Simulation summary

monoclinic K2BaThTe4 (potassium barium thorium telluride) in P2/m, monoclinic / r²SCAN+rVV10 / conduction-band effective mass along b 0.43 m₀ / m_e* along [101] 0.70 m₀ / m_e* along [10−1] 3.6 m₀
orthorhombic intermetallic VW2Mo in Immm, orthorhombic / DFT (r2SCAN) / energy width ΔE of the hyperbolic window 0.00 eV / mean imaginary part of the interband dielectric function from 800 to 2500 nm 35
Ti2Pd3Pt3 in P63/mmc / DFT (r2SCAN) / unscreened plasma frequency 2.52 eV / Fermi-surface rms average of v_F 3.88 ×10⁵ m/s / bulk resistivity × electron mean free path 33.1 ×10⁻¹⁶ Ω m² / minimum plasma frequency 2.23 eV / maximum plasma frequency 3.02 eV / ρλ product along the best axis 21.7 ×10⁻¹⁶ Ω m²
trigonal RbFeMo2O8 (rubidium iron molybdenum oxide) in P-3m1, trigonal / r²SCAN+rVV10 / energy required to separate the solid into free neutral atoms 5.47 eV per atom
Fm-3m Pt(111) on P21/m V2O5(001) / r²SCAN+rVV10 with HSE06 band edges (remark: this method failed a lab check: a barrier's change between two metals on one substrate) / n-type SBH 0.352 eV / p-type SBH 2.48 eV
tetragonal intermetallic NbNi14Zn in P4/mmm, tetragonal / MS-B86bl / near-Fermi-level density of states (DOS, window half-width ≈ 0.4 eV) 0.937 states/eV per atom / electron spin polarization in an energy window around E_F -57.97 % / max. atomic spin moment m_s 0.957 Bohr magnetons
tetragonal intermetallic LiMgLaPd2 in I-4m2, tetragonal, +1.6% [100] uniaxial strain / DFT (r2SCAN) / theoretical band gap E_g 0.00 eV
triclinic BaH2SiP4O14 in P-1, triclinic, electron transport / HSE06 + SOC / Seebeck coefficient S at T = 300 K and doping concentration 1e+18 cm⁻³ -414 uV/K / Seebeck coefficient S at T = 300 K and doping concentration 1e+19 cm⁻³ -222 uV/K / Seebeck coefficient S at T = 300 K and doping concentration 1e+20 cm⁻³ -74 uV/K
tetragonal intermetallic Sc2Bi in I4/mmm, tetragonal / DFT (r2SCAN) / stiffness coefficient c11 91.3 GPa / stiffness coefficient c12 40.4 GPa / stiffness coefficient c13 53.2 GPa / stiffness coefficient c33 121 GPa / stiffness coefficient c44 19.2 GPa / stiffness coefficient c66 49.6 GPa
CsYCoCl6 in C2 / r²SCAN+U+rVV10 / principal EFG component V_zz at the Co site 8.03 ×10²¹ V/m² / Co quadrupolar asymmetry parameter η_Q 0.22 / magnitude of e²qQ/h at the Co site 81.6 MHz / highest pure quadrupole resonance frequency of cobalt 17.4 MHz
MnSb2O6 in P-31m / r²SCAN+SOC / max. atomic spin moment m_s 4.590 Bohr magnetons / magnitude of the largest atomic orbital magnetic moment 0.001 Bohr magnetons [measured: MnSb2O6 (trigonal chiral P321): ordered moment = 4.6 μB (for Mn, 2.6 K, neutron powder diffraction)]
monoclinic intermetallic Y5ZrBi6 in C2/m, monoclinic / r²SCAN+rVV10 / mean imaginary part of the interband dielectric function from 800 to 2500 nm 9.3
monoclinic AgV(SO4)2 in C2/m, monoclinic / r²SCAN+U / m*_DOS (electrons) 3.3 m₀ / effective DOS N_c (T = 300 K) 1.5e+20 cm^-3 / gap to the next-higher conduction band in the same spin channel 2.06 eV / energy separation to the opposite-spin conduction band minimum 1.30 eV / hole mass 3.2 m₀ / m_dh* 2.1 m₀
orthorhombic BiInS3 (bismuth indium sulfide) in Pnma, orthorhombic, temperature: 600, bands: hse06, carriers: electrons, doping: 19 / phonons at Γ and the response to a field (r²SCAN+rVV10) / total (electronic + ionic) dielectric constant passed to AMSET 28.1 / polar phonon effective energy ħω_eff 27 meV
tetragonal Lu4SnGeTe2 in I-4, tetragonal / DFT-PBEsol (remark: doubtful: the gap is so narrow that the bands may be inverted) / directionally averaged hole effective mass (harmonic mean) 0.396 m₀
orthorhombic FrAlCl4 (francium aluminum chloride) in Pnma, orthorhombic / r²SCAN+rVV10 / E_hull 0.0 meV/atom / mass per unit volume 3.39 g cm⁻³ / DFT+SOC formation energy -2.123 eV per atom
cubic PuO2 (plutonium oxide) in Fm-3m, cubic / hybrid DFT (HSE06) / optical permittivity ε_opt 5.36 / index of refraction 2.32 / birefringence Δn 0.000 / sub-bandgap reflectance 0.157 / electronic polarisability 5.58 Å³ per formula unit [measured: refractive index = 2.402 (at 589 nm)]
orthorhombic CdSnSbAs in I212121, orthorhombic / r²SCAN+rVV10 / absorption cross section per particle volume (C_abs/V) for a small sphere immersed in water, 400 to 700 nm 9.0 μm²/μm³ / absorption cross section per particle volume (C_abs/V) for a small sphere immersed in water, 700 to 1350 nm 2.8 μm²/μm³
cubic intermetallic BaSrAgZn in F-43m, cubic / DFT (r2SCAN) / distance between the nearest barium and zinc atoms 3.46 Å / distance between the nearest strontium and silver atoms 3.46 Å
monoclinic Tl2MnIn2Cl6 (thallium manganese indium chloride) in C2/m, monoclinic / hybrid DFT (HSE06) / theoretical band gap E_g 2.54 eV
monoclinic Pm2Br5 (promethium bromide) in P21/m, monoclinic / hybrid DFT (HSE06) (remark: 4f moments left out) / largest magnitude of the magnetisation integrated over one Pm-centred atomic sphere 0.17 Bohr magnetons
orthorhombic intermetallic Rh2CdZn3 in Cmmm, orthorhombic / DFT (r2SCAN) (remark: without LO-TO splitting) / maximum zone-center phonon frequency (no LO-TO splitting) 218 cm⁻¹
PbSnO4 in P21212 / hybrid DFT (HSE06) (remark: with spin-orbit coupling) / energy relative to competing phases 31 meV/atom
cubic Ra2Pa2O7 (radium protactinium oxide) in Fd-3m, cubic, face: (1 1 1) / DFT (r2SCAN) / (111) surface energy (lowest-energy termination) 0.58 J/m² / work function Φ of the (111) surface (lowest-energy termination) 4.96 eV